formula  space group  functional  remark  E_form [eV/atom]  experiment
PmPd2Tl  Fm-3m  r2SCAN  -  -0.65  -
V6CrGa  Pm-3, No. 200  r2SCAN  -  -0.11  -
IrBiSe  P21/c, No. 14  r2SCAN  -  -0.30  -
Cu2TiS4  Imma, No. 74  r2SCAN  -  -0.76  -
BiMg2IrO8  Cmmm  r2SCAN  -  -1.47  -
K2CoO3  Cmce, No. 64  HSE06  -  -1.34  -
Pb3SnZn2Te6  P3m1, No. 156  r2SCAN  doubtful: it includes the strain energy of another functional's geometry  -0.33  -
MoGe2C3  P3m1  RPA@r²SCAN  -  0.51  -
Ca2IrCu3Ge4  P-4m2, No. 115  r2SCAN  -  -0.43  -
NiCu4Au  C2/m, No. 12  r2SCAN  -  0.01  -
PtNi2Al4  R-3m, No. 166  r2SCAN  -  -0.51  -
PtRu2NiGe4  Pm, No. 6  RPA@r²SCAN  -  -0.31  -
Y4Cu5As8  Amm2, No. 38  r2SCAN  -  -0.84  -
Ag2CdGeTe4  Pc, No. 7  r2SCAN  -  -0.22  -
Ga4As3Bi  P-43m, No. 215  SevenNet-0 (machine-learned potential)  -  -0.22  -
Li3AgMgBeAl4Se2S8  P1, No. 1  r²SCANh  -  -1.32  -
Ba2TlAlO5  Imma, No. 74  r2SCAN  -  -2.49  -
Hg3STe2  P1, No. 1  PBEsol  -  -0.11  -
Ba2PtNiO6  Fm-3m, No. 225  r2SCAN  -  -1.74  -
SrHfTe3  Pnma  r²SCAN+rVV10  -  -1.35  -
YHf8Ga3  P4/mmm, No. 123  r2SCAN  -  -0.21  -
TiAl3-type HfGa3  -  r2SCAN  -  -0.41  formation enthalpy -169 kJ/mol (by direct synthesis calorimetry)
C16H18Cu4I4N6  P-1  r²SCAN+rVV10  -  -0.04  -
Sr2Cu2CoAlO7  Ima2, No. 46  r²SCAN+U  -  -2.07  -